First-principles data

According to Boltzmann equation in PET-MAD (on a structure that the potential relaxed and DFT didn't), BaZn2As2 (P-3m1) (temperature: 300, grain: 50) has a κ-weighted median phonon MFP (MLIP, BTE, 300 K) of 39.1 nm and an average lattice thermal conductivity at 300 K for a grain size of 50 nm (BTE, machine-learning potential) of 2.4 W m⁻¹ K⁻¹.
According to GW (G0W0 from PBE), Au₃RbSe₂ (P3̄m1) (uniaxially strained by +1.5% along [0001], zero transverse strain) has a theoretical E_g^dir of 2.671 eV.
According to r2SCAN+rVV10, Ba₂SbTe₂F₃ (P3m1) has a volumetric mass density of 5.61 g/cm^3, a formation energy with respect to competing phases of 49 meV atom⁻¹ and a cohesion energy of 4.50 eV/atom.
According to GGA-PBEsol, Sn₂CaGe₂ (P3̄m1) has a cell volume per atom of 25.4 Å³ per atom.
At the PBEsol, at 300 K with vibrations level, LiW2O6 (Immm) shows a vibrationally corrected PBEsol equilibrium volume at 300 K of 11.67 Å³ per atom.
According to GGA-PBE, PrNiGe2 (Cmcm) (remark: 4f levels left out) has a theoretical energy band gap of 0.00 eV.
At the GGA-PBE level, LiBC (lithium borocarbide) (P6̄m2) shows a volumetric mass density of 2.13 g/cm^3, a cohesion energy of 5.61 eV/atom and a DOS at the Fermi level of 0.04 per eV per atom.
At the HSE06@PBE level, SnSiO4 (Pc) (+3% uniaxial strain along [010], other dimensions held) shows a theoretical E_g^dir of 5.162 eV.
According to r2SCAN+rVV10, AlO(OH)·H₂O (Pc) has a cell volume per atom of 7.2 Å³ per atom. When AlH3O3 (P21/c) is measured, the volume is 7.39 Å³/atom (diffraction).
According to r2SCAN meta-GGA, CoNi7H (F-43m) has a cell volume per atom of 9.6 Å³ per atom.
According to r2SCAN meta-GGA, Sn₃Pd₂CoY₃ (P6̄2m) has a volumetric mass density of 7.90 g/cm^3, a formation energy with respect to competing phases of 25 meV atom⁻¹, a cohesion energy of 4.72 eV/atom and a DOS at the Fermi level of 0.46 per eV per atom.
At the GGA-PBE level, ordered Ba₀.₅Ca₀.₅F₂ (I4₁/amd) shows a volumetric mass density of 4.12 g/cm^3, a formation energy with respect to competing phases of 49 meV atom⁻¹ and a cohesion energy of 5.26 eV/atom.
At the vdW-DF3-opt2 level, AgK₂As (Cmcm) shows a ΔH_f of -0.43 eV/atom.
At the GGA-PBEsol level, SrLiPo₃ (Cmcm) shows a magnetic moment of 0.00 μ_B/atom.
According to HSEsol, Mg₄BaGeSb₂ (P4/mmm) has a theoretical smallest direct band-gap energy E_g,dir of 0.69 eV, a volumetric mass density of 4.28 g/cm^3 and a formation energy with respect to competing phases of 25 meV atom⁻¹.
According to CHGNet 0.3.0 (machine-learned potential), ErSi₂ (erbium disilicide) (P6/mmm) (under biaxial strain of -1% in the (0001) plane) has a cell volume per atom of 18.7 Å³ per atom.
According to r2SCAN meta-GGA, PtUAs (P3m1) has a cell volume per atom of 20.9 Å³ per atom.
According to r2SCAN meta-GGA, CdKRbSiS₄ (I4̄) has a cell volume per atom of 27.0 Å³ per atom.
At the HSE06 hybrid DFT level, ScInN2 (P4/mmm) (at 3 GPa) shows a theoretical energy band gap of 1.45 eV.
At the r2SCAN+rVV10 with independent particles and G0W0's gap, where absorption reaches 1 per μm level, NbTeI (R3m) (remark: by direct transitions alone, 0.53 eV above the indirect gap) shows an absorption onset (α = 1 μm⁻¹) of 1.55 eV.
According to PET-MAD-S 1.6+D3(BJ) (machine-learned potential), ordered In₀.₅Al₀.₅P (P3m1) (lattice fixed to that of GaAlP₂) has a lowest ω_opt(Γ) (< 0 if imaginary) of 57.06 cm^-1.
At the r2SCAN meta-GGA level, MgPbAgF₇ (Pnma) shows a cell volume per atom of 15.6 Å³ per atom.
At the GGA-PBEsol level, La₂O₂Se (lanthanum oxyselenide) (P3̄m1) (under uniaxial strain of +1.5% in the [0001] direction) (remark: without LO-TO splitting) shows a highest optical phonon frequency at Γ of 375 cm^-1.
According to r2SCAN+rVV10, anhydrite (CaSO4) (Cmcm) has a volumetric mass density of 3.02 g/cm^3, a formation energy with respect to competing phases of -272 meV atom⁻¹ and a cohesion energy of 5.23 eV/atom. When it is measured, the density is 2.96 g/cm³ (orthorhombic, 298 K) and the cohesive energy is 2887.8 kJ/mol (298.15 K, enthalpy of atomisation at 298 K).